| Crystal | Space group | Case | Method | Remark | Result | experimental value |
|---|---|---|---|---|---|---|
| LiAu₅ | P2/m | - | MACE-MPA-0 (machine-learned potential) | without LO-TO splitting | highest phonon wavenumber at q = 0 (without LO–TO splitting) 277 1/cm | - |
| Tl₃(SeO₄)₂ | R3̄m | - | r²SCAN+rVV10 | - | Tl 6s projected DOS at the Fermi level (states/eV per Tl atom) 0.40; Tl 6p projected DOS at the Fermi level (states/eV per Tl atom) 0.010; Se 4p projected DOS at the Fermi level (states/eV per Se atom) 0.011; O 2p projected DOS at the Fermi level (states/eV per O atom) 0.14 | - |
| Cu₁₅Al₄Sn | P4/mmm | - | r2SCAN | - | zz component of the Sn electric-field-gradient tensor in its principal axis system 1.75 ×10²¹ V/m²; quadrupole asymmetry parameter for tin 0.00 | - |
| cubic ZnS(100) covered by monoclinic NbTe₂(201̄) | - | - | r²SCAN+rVV10 | - | minimum atom–atom distance between film and substrate 2.91 Å; interface dipole -0.32 eV | - |
| CaAu₂Ge | Pnma | - | r2SCAN | - | unsigned quadrupole coupling constant (QCC) of Ge 26.5 MHz; frequency of the uppermost Ge NQR line 4.23 MHz | - |
| NiPtGe2 | Pmn21 | - | r2SCAN | - | avg. Im ε_inter for λ from 800 to 2500 nm 27 | - |
| La12Co5Ru | C2/m | - | linear response in r²SCAN | - | electron-phonon interaction constant λ 1.65 | - |
| Al₂SeSCl₂ | Pm | +1.2% uniaxial strain along [010] | HSE06+D3 | - | strong-absorption onset (α = 10 μm⁻¹) 5.367 eV; R at 589 nm 10.60 %; n(589 nm) 1.966; k at 589 nm 0.000; n(193 nm) 2.820; k at 193 nm 0.605 | - |
| AgCuCo₂O₄ | P6̄m2 | on the lattice of AgCuFe2O4 | SCAN+rVV10 | - | theoretical minimum vertical band gap 1.513 eV | - |
| C15 TiCr₂ | - | - | r2SCAN | - | E_f 0.08 eV atom⁻¹ | - |
| 2H-MoTe2 | P63/mmc | - | HSE06 | - | theoretical minimum vertical band gap 1.421 eV | smallest direct gap = 1.06 eV (spectroscopic ellipsometry) |
| In2SbP | Cm | - | AM05 | - | theoretical bandgap energy 0.00 eV | - |